Sc2In (space group P6_3/mmc); DFT (r2SCAN); maximum on-site magnetic moment: 0.42 Bohr magnetons; μ_0M_s: 0.16 T; absolute value of the spin polarization at EF: 81 %
Fe5Rh9Sn5 (space group I-4); DFT (PBE); formation energy: -0.24 eV per atom
NbRe2B (space group Pnma); DFT (r2SCAN); crystallographic density Dx: 15.08 g/cm^3; cohesive energy of the solid: 7.36 eV per atom; total density of states (TDOS) at EF: 0.28 per eV per atom
Sc2UO6 (space group P-31m); hybrid DFT (HSE06); calculated bandgap: 3.31 eV
KInIBr3 (space group Cc); evGW0; calculated bandgap: 5.43 eV
alpha-tin monoxide, isolated sheet, 2-layer; DFT-LDA; cleaving energy: 0.56 J/m^2
Hg2Sb4O5Br4 (space group C2/c); DFT (r2SCAN); atomic volume: 26.2 Å3/atom
Rb2GaBiH2 (space group Imm2); r2SCAN+rVV10 with independent particles and r2SCAN+rVV10's gap, at long wavelengths; zero-frequency birefringence at the independent-particle level: 0.689; independent-particle refractive index in the long-wavelength limit: 2.61
NbSSe (space group P6_3mc), isolated sheet, 1 monolayer; DFT (r2SCAN) (remark: doubtful: it includes the strain energy of another functional's geometry); cleaving energy: 0.02 J/m^2
β-lithium iron phosphate; r2SCAN+U; crystallographic density Dx: 3.70 g/cm^3; formation energy with respect to competing phases: 12 meV atom⁻¹ [expt.: LiFePO4 (triphylite, Pnma): density 3.58 g/cm³]
La3Si2I2 (space group Immm); r2SCAN+rVV10; net spin moment: 0.00 Bohr magnetons per atom
PbBiU4N4 (space group P4/mmm); r2SCAN+rVV10; net spin moment: 0.61 Bohr magnetons per atom
LiFe2O3 (space group Cc); r2SCAN+U; maximum altermagnetic spin splitting: 0.12 eV; mean altermagnetic band splitting: 0.036 eV; E(lowest non-altermagnetic order) − E(lowest altermagnetic order): 10.5 meV per magnetic atom
In2AlN3 (space group I-4m2), +3.6% uniaxial deformation along [001]; DFT (PBEsol); lowest zone-centre optic mode frequency (negative when imaginary): 98.41 cm-1; orientation-averaged phonon thermal conductivity at room temperature: 69.06 W/m-K; basal-plane (⊥ c) lattice thermal conductivity at room temperature: 80.19 W/m-K; direction-averaged lattice contribution to the thermal conductivity at room temperature with every element isotopically pure: 69.60 W/m-K
barium nickel fluoride (BaNiF4) (space group Cmc2_1); DFT (PBEsol); crystallographic density Dx: 5.228 g/cm^3; mean nearest-neighbour (NN) spacing: 2.084 angstrom; a: 4.150 angstrom; b: 14.39 angstrom; lattice parameter c: 5.786 angstrom; average nearest-neighbor distance at the 4-coordinate Ni site: 1.976 angstrom [expt.: a = 4.159, b = 14.492, c = 5.808 Å (296 K, diffraction, on the paper's own axes)]
Li2AuSn (space group F-43m); DFT (PBEsol); formation energy: -0.55 eV per atom
LiAuSe (space group Cmme); HSE06 with spin-orbit coupling; Eg,dir − Eg (HSE06+SOC): 0.20 eV; HSE06 energy gap without minus with spin-orbit interaction: 0.12 eV
ordered Zr0.5Hf0.5O2(010) (space group P2_1/m), film 5.2 angstroms in thickness; DFT (PBEsol); surface ionization potential (IP): 5.41 eV
PdGa5 (space group I4/mcm); r2SCAN, from the optical spectrum; plasma frequency ωp of the free electrons: 5.16 eV
Pb3Bi2Te6 (space group R-3m); DFT (r2SCAN); crystallographic density Dx: 7.73 g/cm^3; formation energy with respect to competing phases: 1 meV atom⁻¹
rock-salt potassium bromide, under 6 GPa pressure; DFT (PBEsol) (remark: doubtful); linear CTE α_avg (300 K): 13.44 10⁻⁶/K; Grüneisen γ(300 K): 1.195 [expt.: KBr (Fm-3m) at ambient pressure: Grüneisen parameter 1.49 (283 K); KBr (rocksalt, Fm-3m) at ambient pressure: linear thermal expansion coefficient 38.5 10⁻⁶/K]
Sc3ZrIn2N2 (space group P3m1); DFT (r2SCAN); atomic volume: 17.2 Å3/atom
Tl3PbF5 (space group P4/nmm); r2SCAN+rVV10; formation energy: -2.08 eV per atom
Gd3Rh2B2N3 (space group I4/mmm); time-dependent LDA; main EELS peak energy (TDDFT): 33.8 eV